First-principles data

Compound & Space group & Case & Functional & Result & measured \\
\hline
YOF & #14 & - & r2SCAN & nearest-neighbour Y–O distance 2.23 Å; nearest-neighbour Y–F distance 2.30 Å & - \\
SiP & P63/mmc & - & HSE06 & calculated smallest direct band-gap energy E$_g$,dir 2.38 eV & SiP (Cmc21): band gap = 1.71 eV \\
SiAsSe$_3$ & #148 & neutral Si monovacancy, Si-rich growth conditions & r²SCAN+rVV10 & defect formation energy (no ionic relaxation) 4.32 eV; change in total magnetization 0.0 Bohr magnetons & - \\
BaAl$_2$S$_4$ & #125 & at T = 300 K & r²SCAN+rVV10 & v$_{median}$ of heat carriers along the axis of largest κ 3.2 km s⁻¹; median phonon scattering time for heat-carrying modes in the direction of best heat conduction 4.6 ps & - \\
CaZnGe & P63/mmc & - & r2SCAN & C$_{abs}$/V of a small sphere in water (400–700 nm) 14 μm²/μm³; C$_{abs}$/V of a small sphere in water (700–1350 nm) 5.3 μm²/μm³ & - \\
Co(0001) on ZnO(10−10) (wurtzite structure) & - & - & r²SCAN+rVV10 & metal–substrate distance 1.99 Å & - \\
SrZn2WN4 & I-42m & - & r2SCAN & zz component of the Sr electric-field-gradient tensor in its principal axis system 5.62 ×10²¹ V/m²; EFG asymmetry parameter η at the Sr site 0.00; Sr quadrupolar coupling constant C$_Q$ (absolute value) 41.5 MHz; maximum strontium nuclear quadrupole resonance (NQR) frequency 6.91 MHz; zz component of the Zn electric-field-gradient tensor in its principal axis system 8.58 ×10²¹ V/m²; EFG asymmetry parameter η at the Zn site 0.00 & - \\
Nb$_2$CoSb & #11 & - & PBEsol & D(E) averaged from about 0.2 eV below to about 0.2 eV above E$_F$ 0.845 states/eV per atom; spin polarisation near the Fermi level 13.58 %; isotropic shear modulus μ (Hill approximation) 61.69 GPa; VRH Young's modulus 165.1 GPa; largest on-site spin moment 0.515 Bohr magnetons; isotropic Poisson ratio (VRH) 0.338 & - \\
ordered V$_2$In$_{0.5}$Ga$_{0.5}$C & #187 & - & PBEsol & lowest zone-center optical phonon frequency (negative if imaginary) 78.54 cm-1; e-ph resistivity at 300 K (I ∥ ab) 18.41 μΩ-cm; phonon-induced electrical resistivity in the c direction at 300 K 42.28 μΩ-cm; total EPC strength λ 0.291; electron mean free path at 300 K 6.028 nm & - \\
SrIrZn$_3$ & #129 & - & r2SCAN & real permittivity ε′ at 633 nm 2.5; Im(ε) at 633 nm 20 & - \\
cubic AlP (110)/cubic AlSb (110) interface & - & - & r²SCAN+rVV10 with HSE06 band edges & valence band discontinuity ΔE$_v$ (positive if higher in AlP) -1.14 eV; conduction band discontinuity ΔE$_c$ (positive if higher in AlP) -0.42 eV & - \\
HfPtSSe$_3$ & #6 & - & LDA & volume 20.4 Å³ per atom & - \\